Computed values

compound  symmetry  system  functional  remark  result  observed
tungsten molybdenum nitride (WMo<sub>5</sub>N<sub>3</sub>)  P3m1  -  r2SCAN  -  density of states within about 0.2 eV of the Fermi level 0.525 states/eV per atom  -
WAlC2  P3m1  -  HSE06  -  theoretical band gap 0.0 eV  -
calcium platinum silicide (CaPtSi<sub>3</sub>)  I4mm  -  r2SCAN  -  superconducting gap 0.25 meV; gap spread 40 %; London penetration depth 50 nm; coherence length 410 nm; Sommerfeld coefficient with phonon enhancement 4.9 mJ/(K² mol of formula units); states of both spins at Fermi level 0.27 per eV per atom  -
Rb3Ag3As2  R-3m  -  r2SCAN+rVV10  -  volume 29 Å³/atom  -
Re on GaAs(001)  -  -  r2SCAN with HSE06 band edges  this method failed a lab check: a barrier's change between two contacts on one III–V crystal; this method failed a lab check: a barrier's change between two nitrides or other such compounds on Si or Ge  electron barrier 0.754 eV; hole barrier 0.471 eV  Re on GaAs: Schottky barrier for electrons = 0.87 eV (film, 1e+16 carriers per cm³, MOCVD-grown GaAs, metal deposited in UHV, I-V)
intermetallic ScZrCu<sub>2</sub>Sn<sub>2</sub>  P3m1  -  r2SCAN  -  absorption of a small sphere in water (400 to 700 nm) 12 μm²/μm³; absorption of a small sphere in water (700 to 1350 nm) 3.8 μm²/μm³  -
intermetallic Ti<sub>4</sub>Rh  R-3m  -  PBEsol  -  bulk modulus 148 GPa  -
RbLiHfF6  P-31c  -  r2SCAN  -  electron density of states mass 0.62 m_e; effective density of conduction states at 300 K 1.2e+19 per cm³; distance to the next conduction band 0.40 eV; hole mass 21 m_e; hole density of states mass 26 m_e; effective density of valence states at 300 K 3.4e+21 per cm³  -
intermetallic Y<sub>2</sub>Rh<sub>3</sub>AuHg<sub>2</sub>  Cmmm  -  r2SCAN+rVV10  -  density 12.46 g/cm³; energy above competing phases -7 meV/atom; cohesive energy 4.55 eV/atom; states at Fermi level 0.16 per eV per atom  -
Ba2PdSb2  C2/m  -  r2SCAN+rVV10  -  colour CIELAB (L*) 68; colour CIELAB (a*) 0.00; colour CIELAB (b*) 1; colour CIELAB (C*) 1  -
KInSb4  C2  temperature: 600, bands: hse06, carriers: electrons, doping: 19  perturbation theory (r2SCAN)  -  electronic permittivity, as AMSET was given it 11.5  -
C<sub>10</sub>H<sub>14</sub>Cd<sub>2</sub>Cl<sub>4</sub>CuN<sub>4</sub>O<sub>8</sub>  P-1  -  r2SCAN+rVV10  -  gap slope with pressure -75.7 meV/GPa; theoretical gap slope with log volume 1.34 eV; theoretical least direct gap slope with log volume 1.33 eV; hydrostatic bulk modulus 17.7 GPa  -
CuPt-ordered Ga<sub>2</sub>AsSb  R3m  -  r2SCAN  -  energy of formation -0.3 eV/atom  -
cesium gadolinium molybdenum oxide (CsGdMo<sub>2</sub>O<sub>8</sub>)  P2/c  -  r2SCAN  -  electrons per atom (filled shells, Cs 5p) 6.0; band centre from the valence band top (filled shells, Cs 5p) -5.91 eV; electrons per atom (filled shells, Gd 5d) 1.1; band centre from the valence band top (filled shells, Gd 5d) -2.88 eV; electrons per atom (filled shells, Gd 4f) 7.1; band centre from the valence band top (filled shells, Gd 4f) -2.12 eV  -
Mn<sub>5</sub>S<sub>2</sub>Te<sub>3</sub>  R3m  -  HSEsol  not the ground state  largest spin moment on one atom 4.659 μB  -
magnesium bismuthate (Bi<sub>2</sub>MgO<sub>6</sub>)  P4<sub>2</sub>/mnm  -  HSE06 + SOC  -  undoped Seebeck coefficient (a, 600 K) -721 μV/K; undoped Seebeck coefficient (a, 900 K) -511 μV/K; undoped Seebeck coefficient (c, 600 K) -806 μV/K; undoped Seebeck coefficient (c, 900 K) -560 μV/K  -
BaMg2Si2O7  Cmcm  -  HSE06  -  theoretical least direct gap 6.25 eV; theoretical band gap with spin-orbit coupling 6.06 eV  -
Rb<sub>2</sub>NbCl<sub>5</sub>F  I4mm  -  HSE06  -  sizes of the largest moments within atomic spheres (Nb) 0.42 μB  -
silver palladium fluoride (AgPdF<sub>3</sub>)  P2<sub>1</sub>/m  calculated at 300 K  r2SCAN  -  lattice thermal conductivity within one 100 nm grain (a) 1.0 W/(m K); lattice thermal conductivity within one 100 nm grain (b) 2.4 W/(m K); lattice thermal conductivity within one 100 nm grain (c) 1.3 W/(m K)  -
indium gallium aluminum antimonide (In<sub>3</sub>GaAl<sub>2</sub>Sb<sub>6</sub>)  P2  substitutional mercury impurity at the indium site (site 1 of 2), on 1 of 6 sublattice sites  HSE06  -  theoretical widest gap near the Fermi level 0.651 eV; theoretical gap between filled and empty levels 0.000 eV  -
barium strontium germanide (BaSrGe<sub>2</sub>)  Pmc2<sub>1</sub>  substitutional rubidium impurity at the barium site, on 1 of 8 sublattice sites  HSEsol  -  density of states within about 0.4 eV of the Fermi level 0.250 states/eV per atom  -
intermetallic MoCr<sub>7</sub>  R-3m  -  r2SCAN  -  largest atomic moment 2.50 μB; magnetisation 0.00 T; size of the spin polarisation at Fermi level 0.00 %; lead of parallel spins over the best other order -257 meV per magnetic atom  -
silver mercury chloride (Ag<sub>2</sub>HgCl<sub>4</sub>)  Cmmm  -  r2SCAN+rVV10  -  bulk modulus 36 GPa  -
yttrium scandium zinc carbide (Y<sub>4</sub>Sc<sub>2</sub>Zn<sub>3</sub>C<sub>3</sub>)  C2/c  -  r2SCAN  -  states at the Fermi level per eV per atom of its element (Y 4d) 0.88; states at the Fermi level per eV per atom of its element (Sc 3d) 0.93; states at the Fermi level per eV per atom of its element (Zn 3d) 0.010; states at the Fermi level per eV per atom of its element (C 2p) 0.10  -
SrNiRuO6  C2  (021) surface, ending in O over Ni  r2SCAN+U  -  work function 5.2 eV  -
strontium hafnium oxide (Sr<sub>2</sub>Hf<sub>3</sub>O<sub>8</sub>)  C2/m  substitutional nitrogen impurity at the oxygen site, Wyckoff site 4i, x = 0.1, y = 0, z = 0.41  r2SCAN with HSE06 band edges  further charges may be stable  zero phonon line (electron capture at charge 0) 3.84 eV; relaxation energy (electron capture at charge 0) 1.29 eV; mean phonon energy (electron capture at charge 0) 51 meV; lower bound on the Huang Rhys factor (electron capture at charge 0) 25.4; emission peak if radiative (electron capture at charge 0) 2.55 eV  -
barium iridium oxide (Ba<sub>4</sub>Ir<sub>3</sub>O<sub>10</sub>)  Cmce  -  r2SCAN  -  absorption of a small sphere in water (400 to 700 nm) 4.5 μm²/μm³; absorption of a small sphere in water (700 to 1350 nm) 13 μm²/μm³  -
sodium yttrium uranium selenide (Na<sub>3</sub>YU<sub>2</sub>Se<sub>6</sub>)  C2/m  -  r2SCAN+rVV10  -  energy above hull 6 meV/atom; cohesive energy 4.70 eV/atom; density 5.86 g/cm³; formation energy with spin-orbit coupling -1.680 eV/atom  -
bixbyite dysprosia  -  -  B3LYP  -  volume 15 Å³/atom  volume = 15.01 Å³/atom (diffraction)
BaPt3Ag2  P6/mmm  on the lattice of BaPt3Cu2  HSE06  without LO-TO splitting  top optical phonon 291 cm-1  -
intermetallic Y<sub>2</sub>Cu<sub>4</sub>GaAl<sub>3</sub>  P-4m2  -  r2SCAN  -  shear modulus 41.3 GPa; Young's modulus 109 GPa; Poisson ratio 0.32; density 5.69 g/cm³; hydrostatic bulk modulus 101 GPa; universal anisotropy index 0.23  -
Sr2Rh3Sb2  C2/m  -  r2SCAN  -  field gradient Vzz (Sr) -6.56 ×10²¹ V/m²; field gradient's asymmetry (Sr) 0.87; quadrupole coupling size (Sr) 48.3 MHz; highest NQR line (Sr) 7.55 MHz; field gradient Vzz (Sb) 3.78 ×10²¹ V/m²; field gradient's asymmetry (Sb) 0.64  -